DFT results

We ran r²SCAN on Ta<sub>2</sub>VMnCo<sub>2</sub> in C2/m, no. 12 (remark: doubtful; without LO-TO splitting) and found that its highest-frequency Γ mode without LO–TO splitting is 364 cm⁻¹. When TiSn<sub>2</sub>Se<sub>6</sub> in C2/m, no. 12 ((001) biaxial strain, ε = -1%) is calculated with r2SCAN+rVV10 (remark: without LO-TO splitting), the highest-frequency Γ mode without LO–TO splitting is 274 cm⁻¹. When ReO3Cl in P21/c is calculated with r2SCAN+rVV10 (remark: without LO-TO splitting), the highest-frequency Γ mode without LO–TO splitting is 1045 cm⁻¹. We ran r2SCANh on Cs<sub>2</sub>LuGaO<sub>4</sub> in P1, no. 1 (remark: without LO-TO splitting) and found that its highest-frequency Γ mode without LO–TO splitting is 833 cm⁻¹. We ran GGA-PBEsol on MgPb<sub>2</sub>ZnTe<sub>4</sub> in R3m, no. 160 (remark: without LO-TO splitting) and found that its highest-frequency Γ mode without LO–TO splitting is 255 cm⁻¹. We ran r2SCAN+D3(BJ) on 3R-WS2 in R3m (+0.5% uniaxial strain along [11-20]) (remark: without LO-TO splitting) and found that its highest-frequency Γ mode without LO–TO splitting is 437 cm⁻¹. Experiment gives unstrained WS2 (P63/mmc) a highest zone-centre phonon of 438.3 cm⁻¹ (powder, 300 K, infrared reflectance). When Y2SeS in R3m is calculated with MACE-MPA-0 (machine-learned potential) (remark: without LO-TO splitting), the highest-frequency Γ mode without LO–TO splitting is 275 cm⁻¹. When OsPdAs in F-43m, no. 216 is calculated with optB88-vdW (remark: without LO-TO splitting), the highest-frequency Γ mode without LO–TO splitting is 229 cm⁻¹. When Zr<sub>2</sub>CoNi in P2<sub>1</sub>/m, no. 11 is calculated with HSE (remark: without LO-TO splitting), the highest-frequency Γ mode without LO–TO splitting is 227 cm⁻¹. When Al<sub>4</sub>N<sub>3</sub>Sb in Pmm2, no. 25 (lattice parameters set to Al<sub>4</sub>N<sub>3</sub>As values) is calculated with GGA-PBEsol (remark: without LO-TO splitting), the highest-frequency Γ mode without LO–TO splitting is 722 cm⁻¹. We ran GGA-PBEsol on Mg<sub>4</sub>CuGa in I422, no. 97 (remark: without LO-TO splitting) and found that its highest-frequency Γ mode without LO–TO splitting is 266 cm⁻¹. We ran GGA-PBEsol on MgAg<sub>2</sub>GeSe<sub>4</sub> in I-42m, no. 121 (lattice parameters set to MgAg<sub>2</sub>SnSe<sub>4</sub> values) (remark: without LO-TO splitting) and found that its highest-frequency Γ mode without LO–TO splitting is 263 cm⁻¹. We ran GGA-PBEsol on Sr<sub>2</sub>AuP in R-3m, no. 166 (remark: without LO-TO splitting) and found that its highest-frequency Γ mode without LO–TO splitting is 213 cm⁻¹. We ran GGA-PBEsol on HfMnRu<sub>2</sub> in P4/mmm, no. 123 (lattice parameters set to NbMnRu<sub>2</sub> values) (remark: without LO-TO splitting) and found that its highest-frequency Γ mode without LO–TO splitting is 261 cm⁻¹. When SiC in Cmmm (at 3 GPa) is calculated with PET-MAD-S 1.6+D3(BJ) (machine-learned potential) (remark: without LO-TO splitting), the highest-frequency Γ mode without LO–TO splitting is 1446 cm⁻¹. In experiments on SiC (3-layer polytype, F-43m) at ambient pressure, the highest zone-centre phonon is 795 cm⁻¹ (Raman). We ran GGA-PBEsol on Li<sub>2</sub>Ga<sub>2</sub>Se<sub>3</sub>Te in C2, no. 5 (remark: without LO-TO splitting) and found that its highest-frequency Γ mode without LO–TO splitting is 346 cm⁻¹. We ran r²SCAN on Sr2BiGaO6 in I4/m (remark: has imaginary modes; without LO-TO splitting) and found that its highest-frequency Γ mode without LO–TO splitting is 698 cm⁻¹. When ZnFeTi(PO<sub>4</sub>)<sub>3</sub> in R3c, no. 161 is calculated with r2SCAN+U (remark: without LO-TO splitting), the highest-frequency Γ mode without LO–TO splitting is 1235 cm⁻¹. We ran LDA on zinc-blende CdSe in F-43m, no. 216 (uniaxially strained by +3% along [110]) (remark: without LO-TO splitting) and found that its highest-frequency Γ mode without LO–TO splitting is 177 cm⁻¹. When unstrained CdSe (zincblende, F-43m) is measured, the zone-centre TO phonon is 169 cm⁻¹ (300 K). When RuNi<sub>4</sub> in R-3m, no. 166 is calculated with MACE-MPA-0 (machine-learned potential) (remark: without LO-TO splitting), the highest-frequency Γ mode without LO–TO splitting is 270 cm⁻¹. When Ti<sub>2</sub>Ag in I4/mmm, no. 139 (uniaxially strained by -1% along [001]) is calculated with GGA-PBEsol (remark: without LO-TO splitting), the highest-frequency Γ mode without LO–TO splitting is 299 cm⁻¹. When Y2MnZn4Ga3 in P-4m2 is calculated with PET-OMat-S (machine-learned potential) (remark: without LO-TO splitting), the highest-frequency Γ mode without LO–TO splitting is 251 cm⁻¹. We ran PET-MAD-S 1.6 (machine-learned potential) on HfThCl8 in I-4m2 (remark: without LO-TO splitting) and found that its highest-frequency Γ mode without LO–TO splitting is 351 cm⁻¹. We ran r²SCAN on 6H-ZnS (remark: without LO-TO splitting) and found that its highest-frequency Γ mode without LO–TO splitting is 341 cm⁻¹. When ZnS (F-43m) is measured, the highest zone-centre phonon is 277 cm⁻¹ (Raman scattering at room temperature). We ran MACE-MPA-0 (machine-learned potential) on WMn<sub>2</sub> in Fd-3m, no. 227 (remark: without LO-TO splitting) and found that its highest-frequency Γ mode without LO–TO splitting is 202 cm⁻¹. We ran r2SCAN+rVV10 on InSiS3 in P-31m (remark: without LO-TO splitting) and found that its highest-frequency Γ mode without LO–TO splitting is 589 cm⁻¹. When Al<sub>2</sub>Si<sub>2</sub>O<sub>7</sub> in Fd-3m, no. 227 (lattice parameters set to Sc<sub>2</sub>Si<sub>2</sub>O<sub>7</sub> values) is calculated with GGA-PBEsol (remark: without LO-TO splitting), the highest-frequency Γ mode without LO–TO splitting is 859 cm⁻¹. We ran r²SCAN on ErAl<sub>3</sub>C<sub>3</sub> in P6<sub>3</sub>/mmc, no. 194 (remark: has imaginary modes; without LO-TO splitting) and found that its highest-frequency Γ mode without LO–TO splitting is 849 cm⁻¹. We ran HSE on Sc2Co3Ga in R-3m (remark: without LO-TO splitting) and found that its highest-frequency Γ mode without LO–TO splitting is 365 cm⁻¹. We ran PBEsol+U on ScSi<sub>2</sub> in P6/mmm, no. 191 (remark: without LO-TO splitting) and found that its highest-frequency Γ mode without LO–TO splitting is 454 cm⁻¹. When In3SiSn4 in Cmmm is calculated with PET-OMAD-S (machine-learned potential) (remark: doubtful; without LO-TO splitting), the highest-frequency Γ mode without LO–TO splitting is 180 cm⁻¹. When K<sub>2</sub>HgBr<sub>3</sub>Cl in Cm, no. 8 is calculated with GGA-PBEsol (remark: without LO-TO splitting), the highest-frequency Γ mode without LO–TO splitting is 240 cm⁻¹.